CaAg5 (space group F-43m) | r2SCAN-L | V/N 20.3 Å3/atom
SrCaYAgSe4 (space group P2/m) | LDA | V/N 24.5 Å3/atom
IrCo4Ni2 (space group R3m), under biaxial strain of -2% in the (0001) plane | PBEsol | V/N 10.8 Å3/atom
AgCu2GaO4 (space group I-42m) | MS1 | V/N 11.8 Å3/atom
Mn2RuSn (space group F-43m), spins parallel | r2SCAN | V/N 15.7 Å3/atom
C16H12Cl3NO3 (space group P-1) | r2SCAN+rVV10 | V/N 11.5 Å3/atom
TaMo7 (space group P4/mmm) | r2SCAN | V/N 15.9 Å3/atom
Cs2MgPd3F12 (space group R-3m) | r2SCAN | V/N 16.8 Å3/atom
TaSiC2 (space group P63mc) | r2SCAN | V/N 12.3 Å3/atom
YZr2N5 (space group P4/mmm) | r2SCAN | V/N 13.8 Å3/atom
Na2SnAs2 (space group P-3m1) | PET-OMat-S (machine-learned potential) | V/N 25.2 Å3/atom
NbFe4Zn (space group F-43m) | r2SCAN | V/N 12.9 Å3/atom
MgZn7Pd4O12 (space group P-4m2) | r2SCAN | V/N 12.1 Å3/atom
ThOTe (space group P4/nmm), no spin | r2SCAN | V/N 24.4 Å3/atom [measured: ThOTe (P4/nmm): volume 21.27 Å³/atom (100 K, diffraction)]
Mn2PtSb6 (space group P-31m) | r2SCAN | V/N 24.1 Å3/atom
LiGaSnSe4 (space group Aem2) | HSE06 | V/N 26.8 Å3/atom
Sr2PdZn2 (space group C2/m) | r2SCAN | V/N 26.1 Å3/atom
Ca2RhPt4Ge3 (space group P-4m2) | r2SCAN | V/N 18.3 Å3/atom
Pd3MgO6 (space group Cmmm) | r2SCAN | V/N 11.0 Å3/atom
SbTe2 (space group C2/m) | PBEsol | V/N 30.6 Å3/atom
Sr2YHfAs4 (space group P2/m) | r2SCAN+rVV10 | V/N 25.9 Å3/atom
Mg2OS (space group Pmmn), at 6 GPa | PET-OMat-S (machine-learned potential) | V/N 13.4 Å3/atom
K2Mg2Si2O7 (space group P-31m) | r2SCAN | V/N 11.3 Å3/atom
Mg2Cu6Al5 (space group Pm-3) | r2SCAN | V/N 14.1 Å3/atom
CdGeP2 chalcopyrite | MACE-MPA-0 (machine-learned potential) | V/N 23.2 Å3/atom [measured: volume 22.15 Å³/atom (diffraction)]
C12H10N2S2 (space group P2_1) | r2SCAN+rVV10 | V/N 10.8 Å3/atom
Rb3Pm2AcSe6 (space group C2/m) | r2SCAN+rVV10 | V/N 33.1 Å3/atom
C6H10INO2 (space group P-1) | PET-OMat-S+D3(BJ) (machine-learned potential) | V/N 9.8 Å3/atom [measured: volume 10.57 Å³/atom (293 K, diffraction)]
Dy3NiSi2 (space group Pnma) | r2SCAN | V/N 21.6 Å3/atom
LaI2 (space group P-3m1) | r2SCAN+D4 | V/N 40.8 Å3/atom [measured: LaI2 (I4/mmm): volume 35.81 Å³/atom (diffraction)]
MoFeB (space group Pnma) | r2SCAN | V/N 10.5 Å3/atom
Sr2AuSb (space group P4/mmm) | PBEsol | V/N 29.2 Å3/atom